{"compound": "Zn3SeS2", "space_group": "Cc, monoclinic", "system": "(0 1 0)-oriented surface, top layer Zn2SeS, then Zn2S2, from the bulk band edges", "method": "r²SCAN", "surface electron affinity [eV]": 3.8}
{"compound": "Sc3MgAu2", "space_group": "Pmc2_1, orthorhombic", "method": "r²SCAN", "NN Sc–Au separation [Å]": 2.71, "NN Mg–Au separation [Å]": 2.87}
{"compound": "Sc2HfCuAu2Zn3", "space_group": "Amm2, orthorhombic", "method": "r²SCAN", "principal EFG component V_zz at the Sc site [×10²¹ V/m²]": 2.03, "electric field gradient asymmetry η at the scandium nucleus": 0.62, "Sc quadrupolar coupling magnitude [MHz]": 10.8, "max. NQR freq. (Sc) [MHz]": 2.22}
{"compound": "TiCo4Al3", "space_group": "P4/mmm", "system": "-1.2% biaxial strain in the (110) plane", "method": "PET-OMat-S (machine-learned potential)", "average volume per atom [Å^3/atom]": 12}
{"compound": "D022 TaNi3", "space_group": "I4/mmm, tetragonal", "method": "HSE", "formation energy [eV atom⁻¹]": -0.3}
{"compound": "HgIn2S4 thiospinel", "system": "geometry: r2SCAN", "method": "CAM-B3LYP", "calculated minimum vertical gap between the valence and conduction bands [eV]": 4.17, "observed": "smallest direct gap = 1.75 eV (optical reflection)"}
{"compound": "Sr4ZnSi3", "space_group": "Pmm2, orthorhombic", "method": "r²SCAN", "resistivity–mean free path product along the worst axis [×10⁻¹⁶ Ω m²]": 813}
{"compound": "NiCu3", "space_group": "Pmmm, orthorhombic", "method": "r²SCAN", "SC transition temperature (mu star = 0.10) [K]": 0.00, "SC transition temperature (mu star = 0.16) [K]": 0.00}